First-principles data

crystal	space group	case	theory	remark	result	observed
Mg₂Ag₃	Fdd2	-	r2SCAN	-	E_hull 24 meV per atom; atomisation energy per atom 2.56 eV per atom; electronic DOS g(EF) 0.26 per eV per atom; unrenormalized Sommerfeld coefficient γ0 3.10 mJ/(mol K²); ρ 6.92 g/cc	-
CuSn with gold occupying 2 out of 10 copper sites	-	-	r2SCAN	-	volumetric change from elements to compound -3.23 %; ΔfH -0.0822 eV/atom; formation energy relative to competing phases 0.00033 eV/atom	-
Cr₂MoCo₅	Cmmm	-	PBEsol+DMFT	-	electronic specific-heat coefficient γ 37.520 mJ/(mol K²)	-
Co₂PtRh₁₂	I4/m	-	PBEsol+DMFT	-	electronic specific-heat coefficient γ 91.84 mJ/(mol K²)	-
Pd₂PtZn₆	C2/c	-	r2SCAN	-	E_hull 13 meV per atom; atomisation energy per atom 2.99 eV per atom; electronic DOS g(EF) 0.22 per eV per atom; unrenormalized Sommerfeld coefficient γ0 4.59 mJ/(mol K²); ρ 10.52 g/cc; spin-orbit-corrected formation energy per atom -0.456 eV per atom	-
ZnGaAlTe₄	I4̄	-	first-order quasi-harmonic phonons in HSE06 (with r2SCAN's k-mesh correction)	-	HSE06 bulk modulus (Reuss average) at 300 K 31.2 GPa; orientationally averaged CLTE at T = 300 K calculated with HSE06 9.3 ppm/°C; average Grüneisen parameter at 300 K (HSE06) 0.70; heat capacity at constant pressure at 300 K by HSE06 166.6 J/(mol K); (∂P/∂T)_V at 300 K (HSE06) 0.89 MPa/K; quasi-harmonic atomic volume at 300 K (HSE06) 31.27 Å3/atom	-
PdGeTeS₂	C2/m	-	r2SCAN+rVV10	-	vibrational contribution to the entropy at 50 K 22.5 J/(mol K); vibrational contribution to the entropy at 100 K 60.0 J/(mol K); vibrational contribution to the entropy at 200 K 121.5 J/(mol K); vibrational contribution to the entropy at 298 K 165.0 J/(mol K); vibrational contribution to the entropy at 600 K 248.0 J/(mol K); vibrational contribution to the entropy at 1000 K 310.5 J/(mol K)	-
CaLa₃Rh₈	R3m	-	r2SCAN	-	E_hull 0.0 meV per atom; atomisation energy per atom 5.45 eV per atom; electronic DOS g(EF) 0.61 per eV per atom; unrenormalized Sommerfeld coefficient γ0 17.3 mJ/(mol K²); ρ 9.60 g/cc	-
monoclinic BaCO3	P21/m	-	r2SCAN	-	lowest ω_opt(Γ) (< 0 if imaginary) 62.28 cm-1; direction-averaged CLTE at 300 K 14.76 ppm/°C; thermodynamic Grüneisen parameter γth at 300 K 0.996; isobaric heat capacity at 300 K 84.30 J/(mol K); S at 298.15 K 113.75 J/(mol K)	BaCO3 (Pnma): linear thermal expansion coefficient = 23.2 10⁻⁶/K (powder, 298 to 1067 K, synchrotron X-ray diffraction), heat capacity = 85.35 J/(mol K) (298 K); BaCO3 (orthorhombic, Pnma): standard entropy = 112 J/(mol K)
SrFe₂In₃	Cmcm	-	r2SCAN	-	E_hull 249 meV per atom; atomisation energy per atom 3.13 eV per atom; electronic DOS g(EF) 0.50 per eV per atom; unrenormalized Sommerfeld coefficient γ0 7.14 mJ/(mol K²); ρ 6.59 g/cc	-
distrontium nitride (Sr2N)	R3̄m	-	r2SCAN+rVV10	-	vibrational contribution to the entropy at 50 K 11.7 J/(mol K); vibrational contribution to the entropy at 100 K 34.8 J/(mol K); vibrational contribution to the entropy at 200 K 72.9 J/(mol K); vibrational contribution to the entropy at 298 K 99.3 J/(mol K); vibrational contribution to the entropy at 600 K 149.4 J/(mol K); vibrational contribution to the entropy at 1000 K 187.2 J/(mol K)	-
Fe₂IrPt₈	C2/m	-	r2SCAN	-	E_hull 78 meV per atom; atomisation energy per atom 5.78 eV per atom; electronic DOS g(EF) 0.91 per eV per atom; unrenormalized Sommerfeld coefficient γ0 23.5 mJ/(mol K²); ρ 19.07 g/cc; spin-orbit-corrected formation energy per atom -0.142 eV per atom	-
Sm₃ReO₇	Amm2	-	r2SCAN	-	isochoric molar heat capacity at 50 K 44 J/(mol K); isochoric molar heat capacity at 100 K 102 J/(mol K); isochoric molar heat capacity at 200 K 180 J/(mol K); isochoric molar heat capacity at 298 K 220 J/(mol K); isochoric molar heat capacity at 600 K 257 J/(mol K); isochoric molar heat capacity at 1000 K 268 J/(mol K)	-
Pd₄AgGa	Cmmm	-	r2SCAN	-	E_hull 65 meV per atom; atomisation energy per atom 3.98 eV per atom; electronic DOS g(EF) 0.33 per eV per atom; unrenormalized Sommerfeld coefficient γ0 4.68 mJ/(mol K²); ρ 11.06 g/cc	-
Na2Rh	Fm-3m	at 4 GPa	PBEsol+DMFT	-	electronic specific-heat coefficient γ 11.337 mJ/(mol K²)	-
CrWCN	P3m1	-	PBEsol+DMFT	-	electronic specific-heat coefficient γ 6.780 mJ/(mol K²)	-
amorphous 87.2GeO₂–10.3SiO₂–2.6La₂O₃ (mol%)	-	-	r2SCAN+rVV10	a learned potential made the glass	S_vib at T = 300 K 2.29 k_B per atom; zero-point energy (ZPE) 80.5 meV per atom	-
amorphous 53HfO₂–47SrO (mol%)	-	-	r2SCAN+rVV10	a learned potential made the glass	S_vib at T = 300 K 2.87 k_B per atom; zero-point energy (ZPE) 58.3 meV per atom	-
Ni₂GaSbO₆	R3	-	r2SCAN+U	-	isochoric molar heat capacity at 50 K 16 J/(mol K); isochoric molar heat capacity at 100 K 63 J/(mol K); isochoric molar heat capacity at 200 K 143 J/(mol K); isochoric molar heat capacity at 298 K 187 J/(mol K); isochoric molar heat capacity at 600 K 230 J/(mol K); isochoric molar heat capacity at 1000 K 242 J/(mol K)	-
CaAg₂	Imma	-	r2SCAN	-	vibrational contribution to the entropy at 50 K 22.8 J/(mol K); vibrational contribution to the entropy at 100 K 56.7 J/(mol K); vibrational contribution to the entropy at 200 K 102.6 J/(mol K); vibrational contribution to the entropy at 298 K 131.4 J/(mol K); vibrational contribution to the entropy at 600 K 183.0 J/(mol K); vibrational contribution to the entropy at 1000 K 220.8 J/(mol K)	-
amorphous 49.5HfO₂–40.7ZrO₂–9.9Sc₂O₃ (mol%)	-	-	r2SCAN+rVV10	a learned potential made the glass	S_vib at T = 300 K 2.31 k_B per atom; zero-point energy (ZPE) 68.1 meV per atom	-
Bi₄Ir₂O₁₁	P1̄	-	r2SCAN	-	vibrational contribution to the entropy at 50 K 46 J/(mol K); vibrational contribution to the entropy at 100 K 129 J/(mol K); vibrational contribution to the entropy at 200 K 284 J/(mol K); vibrational contribution to the entropy at 298 K 408 J/(mol K); vibrational contribution to the entropy at 600 K 670 J/(mol K); vibrational contribution to the entropy at 1000 K 879 J/(mol K)	-
AcMn₂O₆	P3̄1m	-	r2SCAN+U	-	E_hull 50 meV per atom; electronic DOS g(EF) 0.48 per eV per atom; unrenormalized Sommerfeld coefficient γ0 10.08 mJ/(mol K²); ρ 6.29 g/cc; spin-orbit-corrected formation energy per atom -2.317 eV per atom	-
Cu11Sb3 with Au on 11 of 22 Cu sites and Zn on 3 of 6 Sb sites	-	-	r2SCAN	-	volumetric change from elements to compound -4.50 %; ΔfH -0.0187 eV/atom; formation energy relative to competing phases 0.068 eV/atom	-